DFT results

Task: estimate the DFT-PBEsol result for GaAlSb₂ (R3m).
Answer: frequency of the lowest Γ-point optical mode (negative values denote imaginary frequencies) 44.44 cm^-1, average linear thermal expansion coefficient at 300 K 5.668 10⁻⁶/K, linear thermal expansion coefficient perpendicular to the c axis at 300 K 5.549 10⁻⁶/K, linear thermal expansivity along c at 300 K 5.907 10⁻⁶/K, average Grüneisen parameter at 300 K 0.672 and Cp (300 K) 93.48 J/(mol K)

Q: What does DFT-PBEsol give for xenotime YPO4 (I41/amd)?
A: The frequency of the lowest Γ-point optical mode (negative values denote imaginary frequencies) is 112.1 cm^-1, the average linear thermal expansion coefficient at 300 K is 4.630 10⁻⁶/K, the linear thermal expansion coefficient perpendicular to the c axis at 300 K is 4.338 10⁻⁶/K, the linear thermal expansivity along c at 300 K is 5.215 10⁻⁶/K, the average Grüneisen parameter at 300 K is 0.847 and the Cp (300 K) is 100.62 J/(mol K).
Measurements on it find a linear thermal expansion coefficient of 5.4 10⁻⁶/K (xenotime, high-temperature XRD), a linear thermal expansion coefficient of 6.2 10⁻⁶/K (zircon, 293 to 1273 K, dilatometer), a linear thermal expansion coefficient of 6 10⁻⁶/K (zircon, along c, 293 to 1293 K, high-temperature XRD) and a heat capacity of 99.24 J/(mol K) (298.15 K, experimental value quoted from Gavrichev et al. 2010).

Q: What does PET-OMAD-S (machine-learned potential) give for SrCd2Si2 (I4/mmm)?
A: The frequency of the lowest Γ-point optical mode (negative values denote imaginary frequencies) is 52.19 cm^-1, the average linear thermal expansion coefficient at 300 K is 22.62 10⁻⁶/K, the average Grüneisen parameter at 300 K is 2.263, the Cp (300 K) is 123.00 J/(mol K) and the third-law entropy at 298.15 K is 190.30 J/(mol K).

Task: estimate the PET-OMAD-S (machine-learned potential) result for fluorite-type SrCl₂ (Fm3̄m) (at 0.5 GPa).
Answer: frequency of the lowest Γ-point optical mode (negative values denote imaginary frequencies) 144.1 cm^-1, average linear thermal expansion coefficient at 300 K 23.00 10⁻⁶/K, average Grüneisen parameter at 300 K 1.840, Cp (300 K) 74.73 J/(mol K) and third-law entropy at 298.15 K 113.82 J/(mol K)
As measured, SrCl2 (Fm-3m) at ambient pressure has a linear thermal expansion coefficient of 24.2 10⁻⁶/K (300 K, cast, smoothed values, fused quartz push-rod dilatometry) and a standard entropy of 117 J/(mol K) (298 K). As measured, SrCl2 (α, Fm-3m) at ambient pressure has a heat capacity of 18.07 cal/(mol K) (298 K).

Q: What does DFT-PBEsol give for AlCu (R3̄m)?
A: The frequency of the lowest Γ-point optical mode (negative values denote imaginary frequencies) is 171.7 cm^-1, the average linear thermal expansion coefficient at 300 K is 17.04 10⁻⁶/K, the linear thermal expansion coefficient perpendicular to the c axis at 300 K is 20.82 10⁻⁶/K, the linear thermal expansivity along c at 300 K is 9.475 10⁻⁶/K, the average Grüneisen parameter at 300 K is 2.103 and the Cp (300 K) is 47.70 J/(mol K).
Measurements on AlCu (body-centred orthorhombic) find a linear thermal expansion coefficient of 11.9 10⁻⁶/K. Measurements on AlCu (C2/m) find a linear thermal expansion coefficient of 11.9 10⁻⁶/K and a heat capacity of 48.2 J/(mol K) (298 K).

Q: What does DFT-PBEsol give for β-tin Si (I4₁/amd)?
A: The frequency of the lowest Γ-point optical mode (negative values denote imaginary frequencies) is 124.3 cm^-1, the average linear thermal expansion coefficient at 300 K is 11.83 10⁻⁶/K, the linear thermal expansivity along c at 300 K is 25.88 10⁻⁶/K, the average Grüneisen parameter at 300 K is 1.644, the Cp (300 K) is 22.92 J/(mol K) and the third-law entropy at 298.15 K is 26.02 J/(mol K).
When Si (Fd-3m) is measured, the linear thermal expansion coefficient is 2.49 10⁻⁶/K (270 to 291 K), the Grüneisen parameter is 0.466 (295 K, from compiled thermal expansion), the heat capacity is 20 J/(mol K) (at STP) and the standard entropy is 18.8 J/(mol K) (298.15 K, evaluated compilation). When Si (diamond structure, Fd-3m) is measured, the linear thermal expansion coefficient is 2.6 10⁻⁶/K (298 K).

Task: estimate the PET-OMAD-S (machine-learned potential) result for InBP₂ (R3m).
Answer: frequency of the lowest Γ-point optical mode (negative values denote imaginary frequencies) 99.58 cm^-1, average linear thermal expansion coefficient at 300 K 5.028 10⁻⁶/K, linear thermal expansion coefficient perpendicular to the c axis at 300 K 6.588 10⁻⁶/K, linear thermal expansivity along c at 300 K 1.908 10⁻⁶/K, average Grüneisen parameter at 300 K 0.671 and Cp (300 K) 81.20 J/(mol K)

Task: estimate the PET-OMAD-S (machine-learned potential) result for wurtzite GaSb.
Answer: frequency of the lowest Γ-point optical mode (negative values denote imaginary frequencies) 39.80 cm^-1, average linear thermal expansion coefficient at 300 K 7.148 10⁻⁶/K, linear thermal expansion coefficient perpendicular to the c axis at 300 K 7.307 10⁻⁶/K, linear thermal expansivity along c at 300 K 6.829 10⁻⁶/K, average Grüneisen parameter at 300 K 0.736 and Cp (300 K) 47.92 J/(mol K)
In experiments on GaSb (F-43m), the Grüneisen parameter is 0.75 (high-temperature value, thermal expansion) and the heat capacity is 48.5 J/(mol K) (298.15 K). In experiments on GaSb (cubic, F-43m), the linear thermal expansion coefficient is 6.1 10⁻⁶/K (single crystal, 300 K). In experiments on GaSb (zincblende, F-43m), the linear thermal expansion coefficient is 6.9 10⁻⁶/K (300 K).

Task: estimate the PET-OMAD-S (machine-learned potential) result for Li₂AuSn (F4̄3m) (at 8 GPa).
Answer: frequency of the lowest Γ-point optical mode (negative values denote imaginary frequencies) 148.5 cm^-1, average linear thermal expansion coefficient at 300 K 13.27 10⁻⁶/K, average Grüneisen parameter at 300 K 1.651, Cp (300 K) 89.72 J/(mol K) and third-law entropy at 298.15 K 120.64 J/(mol K)

Task: estimate the PET-OMAD-S (machine-learned potential) result for ZnO.
Answer: frequency of the lowest Γ-point optical mode (negative values denote imaginary frequencies) 86.12 cm^-1, average linear thermal expansion coefficient at 300 K 4.116 10⁻⁶/K, average Grüneisen parameter at 300 K 0.618, Cp (300 K) 40.56 J/(mol K) and third-law entropy at 298.15 K 45.86 J/(mol K)
Experiment gives it a linear thermal expansion coefficient of 4 10⁻⁶/K (zincite), a Grüneisen parameter of 0.806 (wurtzite, single crystal, 293 K, ultrasonic pulse), a heat capacity of 40.25 J/(mol K) (zincite, 298 K) and a standard entropy of 43.64 J/(mol K) (zincite, 298 K).

Task: estimate the DFT-PBEsol result for CuPt-ordered InGaP₂.
Answer: frequency of the lowest Γ-point optical mode (negative values denote imaginary frequencies) 63.06 cm^-1, average linear thermal expansion coefficient at 300 K 5.248 10⁻⁶/K, linear thermal expansion coefficient perpendicular to the c axis at 300 K 5.538 10⁻⁶/K, linear thermal expansivity along c at 300 K 4.667 10⁻⁶/K, average Grüneisen parameter at 300 K 0.707 and Cp (300 K) 89.44 J/(mol K)

Q: What does PET-OMAD-S (machine-learned potential) give for AlB2-type ZrB₂ (P6/mmm)?
A: The frequency of the lowest Γ-point optical mode (negative values denote imaginary frequencies) is 441.5 cm^-1, the average linear thermal expansion coefficient at 300 K is 6.035 10⁻⁶/K, the linear thermal expansion coefficient perpendicular to the c axis at 300 K is 4.547 10⁻⁶/K, the linear thermal expansivity along c at 300 K is 9.011 10⁻⁶/K, the average Grüneisen parameter at 300 K is 1.458 and the Cp (300 K) is 50.16 J/(mol K).
Experimentally, it has a linear thermal expansion coefficient of 5.9 10⁻⁶/K (AlB2 type (C32), ceramic), a linear thermal expansion coefficient of 6.8 10⁻⁶/K (hexagonal, in the basal plane, 298 to 1273 K), a linear thermal expansion coefficient of 5.9 10⁻⁶/K (hexagonal, along c, 298 to 1273 K) and a heat capacity of 11.53 cal/(mol K) (single crystal, 298.15 K).

Task: estimate the DFT-PBEsol result for In₂AlAs₃ (P3m1).
Answer: frequency of the lowest Γ-point optical mode (negative values denote imaginary frequencies) 39.89 cm^-1, average linear thermal expansion coefficient at 300 K 4.398 10⁻⁶/K, linear thermal expansion coefficient perpendicular to the c axis at 300 K 4.252 10⁻⁶/K, linear thermal expansivity along c at 300 K 4.690 10⁻⁶/K, average Grüneisen parameter at 300 K 0.543 and Cp (300 K) 140.04 J/(mol K)

Q: What does DFT-PBEsol give for Al₂GaP₂As (I4̄m2)?
A: The frequency of the lowest Γ-point optical mode (negative values denote imaginary frequencies) is 90.94 cm^-1, the average linear thermal expansion coefficient at 300 K is 3.880 10⁻⁶/K, the average Grüneisen parameter at 300 K is 0.557, the Cp (300 K) is 129.42 J/(mol K) and the third-law entropy at 298.15 K is 150.84 J/(mol K).

Q: What does PET-OMAD-S (machine-learned potential) give for wurtzite BAs (P6₃mc)?
A: The frequency of the lowest Γ-point optical mode (negative values denote imaginary frequencies) is 114.0 cm^-1, the average linear thermal expansion coefficient at 300 K is 1.062 10⁻⁶/K, the linear thermal expansion coefficient perpendicular to the c axis at 300 K is 1.053 10⁻⁶/K, the linear thermal expansivity along c at 300 K is 1.080 10⁻⁶/K, the average Grüneisen parameter at 300 K is 0.212 and the Cp (300 K) is 34.84 J/(mol K).
Experimentally, BAs (F-43m) has a heat capacity of 32.382 J/(mol K) (298.15 K). Experimentally, BAs (cubic, F-43m) has a Grüneisen parameter of 0.82. Experimentally, BAs (zinc blende, F-43m) has a linear thermal expansion coefficient of 3.85 10⁻⁶/K (298 K, temperature-dependent X-ray diffraction) and a linear thermal expansion coefficient of 3.6 10⁻⁶/K (300 K, single-crystal XRD plus neutron powder diffraction). Experimentally, BAs (zincblende, F-43m) has a linear thermal expansion coefficient of 3.6 10⁻⁶/K.

Task: estimate the DFT (LDA) result for cubic BaCl₂ (Fm3̄m).
Answer: frequency of the lowest Γ-point optical mode (negative values denote imaginary frequencies) 144.7 cm^-1, average linear thermal expansion coefficient at 300 K 18.68 10⁻⁶/K, average Grüneisen parameter at 300 K 1.648, Cp (300 K) 74.13 J/(mol K) and third-law entropy at 298.15 K 117.60 J/(mol K)
Experiment gives BaCl2 (Pnma) a heat capacity of 75.09 J/(mol K) (297.11 K) and a standard entropy of 123.68 J/(mol K).

Task: estimate the DFT-PBEsol result for BAlSb₂ (R3m).
Answer: frequency of the lowest Γ-point optical mode (negative values denote imaginary frequencies) 55.01 cm^-1, average linear thermal expansion coefficient at 300 K 4.811 10⁻⁶/K, linear thermal expansion coefficient perpendicular to the c axis at 300 K 4.355 10⁻⁶/K, linear thermal expansivity along c at 300 K 5.724 10⁻⁶/K, average Grüneisen parameter at 300 K 0.626 and Cp (300 K) 86.16 J/(mol K)

Q: What does PET-OMAD-S (machine-learned potential) give for MgSiS3 (R-3)?
A: The frequency of the lowest Γ-point optical mode (negative values denote imaginary frequencies) is 149.6 cm^-1, the average linear thermal expansion coefficient at 300 K is 9.855 10⁻⁶/K, the average Grüneisen parameter at 300 K is 1.228, the Cp (300 K) is 108.50 J/(mol K) and the third-law entropy at 298.15 K is 111.80 J/(mol K).

Task: estimate the PET-OMAD-S (machine-learned potential) result for LiGaSe₂ (I4̄2d).
Answer: frequency of the lowest Γ-point optical mode (negative values denote imaginary frequencies) 67.71 cm^-1, average linear thermal expansion coefficient at 300 K 10.36 10⁻⁶/K, average Grüneisen parameter at 300 K 0.706, Cp (300 K) 91.76 J/(mol K) and third-law entropy at 298.15 K 132.32 J/(mol K)
In experiments on LiGaSe2 (Pna21), the heat capacity is 96.2 J/(mol K) (295 K, calorimetry).

Task: estimate the PET-OMAD-S (machine-learned potential) result for B20 PtAl.
Answer: frequency of the lowest Γ-point optical mode (negative values denote imaginary frequencies) 89.64 cm^-1, average linear thermal expansion coefficient at 300 K 10.45 10⁻⁶/K, average Grüneisen parameter at 300 K 2.186, Cp (300 K) 46.54 J/(mol K) and third-law entropy at 298.15 K 62.94 J/(mol K)

Task: estimate the DFT-PBEsol result for C14 SrMg₂ (P6₃/mmc).
Answer: frequency of the lowest Γ-point optical mode (negative values denote imaginary frequencies) 63.12 cm^-1, average linear thermal expansion coefficient at 300 K 21.61 10⁻⁶/K, average Grüneisen parameter at 300 K 1.318, Cp (300 K) 75.48 J/(mol K) and third-law entropy at 298.15 K 116.49 J/(mol K)

Task: estimate the DFT-PBEsol result for rhombohedral YOF (R3̄m).
Answer: frequency of the lowest Γ-point optical mode (negative values denote imaginary frequencies) 135.7 cm^-1, average linear thermal expansion coefficient at 300 K 11.61 10⁻⁶/K, average Grüneisen parameter at 300 K 1.882, Cp (300 K) 63.18 J/(mol K) and third-law entropy at 298.15 K 62.52 J/(mol K)

Task: estimate the DFT-PBEsol result for Ca2Pd2Ag (Immm).
Answer: frequency of the lowest Γ-point optical mode (negative values denote imaginary frequencies) 65.21 cm^-1, average linear thermal expansion coefficient at 300 K 13.07 10⁻⁶/K, average Grüneisen parameter at 300 K 1.459, Cp (300 K) 123.55 J/(mol K) and third-law entropy at 298.15 K 200.40 J/(mol K)

Q: What does PET-OMAD-S (machine-learned potential) give for hexagonal OsB₂?
A: The frequency of the lowest Γ-point optical mode (negative values denote imaginary frequencies) is 130.3 cm^-1, the average linear thermal expansion coefficient at 300 K is 4.547 10⁻⁶/K, the linear thermal expansion coefficient perpendicular to the c axis at 300 K is 4.457 10⁻⁶/K, the linear thermal expansivity along c at 300 K is 4.727 10⁻⁶/K, the average Grüneisen parameter at 300 K is 1.311 and the Cp (300 K) is 48.99 J/(mol K).

Q: What does DFT-PBEsol give for NiCu₂Zn (P4/mmm)?
A: The frequency of the lowest Γ-point optical mode (negative values denote imaginary frequencies) is 168.4 cm^-1, the average linear thermal expansion coefficient at 300 K is 13.53 10⁻⁶/K, the average Grüneisen parameter at 300 K is 2.000, the Cp (300 K) is 96.56 J/(mol K) and the third-law entropy at 298.15 K is 122.92 J/(mol K).

Q: What does PET-OMAD-S (machine-learned potential) give for CdZnO₂ (P4̄m2)?
A: The frequency of the lowest Γ-point optical mode (negative values denote imaginary frequencies) is 93.85 cm^-1, the average linear thermal expansion coefficient at 300 K is 3.060 10⁻⁶/K, the average Grüneisen parameter at 300 K is 0.444, the Cp (300 K) is 83.48 J/(mol K) and the third-law entropy at 298.15 K is 105.20 J/(mol K).

Q: What does PET-OMAD-S (machine-learned potential) give for HgZnSe₂ (R3m)?
A: The frequency of the lowest Γ-point optical mode (negative values denote imaginary frequencies) is 31.33 cm^-1, the average linear thermal expansion coefficient at 300 K is 4.261 10⁻⁶/K, the average Grüneisen parameter at 300 K is 0.446, the Cp (300 K) is 96.28 J/(mol K) and the third-law entropy at 298.15 K is 173.52 J/(mol K).

Q: What does PET-OMAD-S (machine-learned potential) give for YB₂C₂ (P4/mbm)?
A: The frequency of the lowest Γ-point optical mode (negative values denote imaginary frequencies) is 151.1 cm^-1, the average linear thermal expansion coefficient at 300 K is 6.813 10⁻⁶/K, the average Grüneisen parameter at 300 K is 1.393, the Cp (300 K) is 72.20 J/(mol K) and the third-law entropy at 298.15 K is 60.50 J/(mol K).

Q: What does DFT-PBEsol give for alpha-Ta2C (P-3m1)?
A: The frequency of the lowest Γ-point optical mode (negative values denote imaginary frequencies) is 129.8 cm^-1, the average linear thermal expansion coefficient at 300 K is 4.143 10⁻⁶/K, the linear thermal expansion coefficient perpendicular to the c axis at 300 K is 4.301 10⁻⁶/K, the linear thermal expansivity along c at 300 K is 3.827 10⁻⁶/K, the average Grüneisen parameter at 300 K is 1.401 and the Cp (300 K) is 59.79 J/(mol K).
When it is measured, the linear thermal expansion coefficient is 7.8 10⁻⁶/K and the heat capacity is 60.95 J/(mol K) (298.15 K).

Task: estimate the DFT-PBEsol result for wurtzite MgTe (P63mc).
Answer: frequency of the lowest Γ-point optical mode (negative values denote imaginary frequencies) 36.45 cm^-1, average linear thermal expansion coefficient at 300 K 3.059 10⁻⁶/K, linear thermal expansion coefficient perpendicular to the c axis at 300 K 4.389 10⁻⁶/K, average Grüneisen parameter at 300 K 0.285, Cp (300 K) 47.02 J/(mol K) and third-law entropy at 298.15 K 78.28 J/(mol K)
Experiment gives MgTe (P63mc) a standard entropy of 74.5 J/(mol K) (hexagonal, 298 K).

Q: What does DFT-PBEsol give for D022 TiAl3 (I4/mmm)?
A: The frequency of the lowest Γ-point optical mode (negative values denote imaginary frequencies) is 202.7 cm^-1, the average linear thermal expansion coefficient at 300 K is 10.51 10⁻⁶/K, the linear thermal expansion coefficient perpendicular to the c axis at 300 K is 10.01 10⁻⁶/K, the linear thermal expansivity along c at 300 K is 11.49 10⁻⁶/K, the average Grüneisen parameter at 300 K is 1.487 and the Cp (300 K) is 89.88 J/(mol K).
Experimentally, it has a linear thermal expansion coefficient of 13.5 10⁻⁶/K, a linear thermal expansion coefficient of 14 10⁻⁶/K and a heat capacity of 98.38 J/(mol K) (298 K).

Task: estimate the PET-OMAD-S (machine-learned potential) result for L10 TiGa (P4/mmm).
Answer: frequency of the lowest Γ-point optical mode (negative values denote imaginary frequencies) 192.9 cm^-1, average linear thermal expansion coefficient at 300 K 11.25 10⁻⁶/K, average Grüneisen parameter at 300 K 1.505, Cp (300 K) 47.14 J/(mol K) and third-law entropy at 298.15 K 59.58 J/(mol K)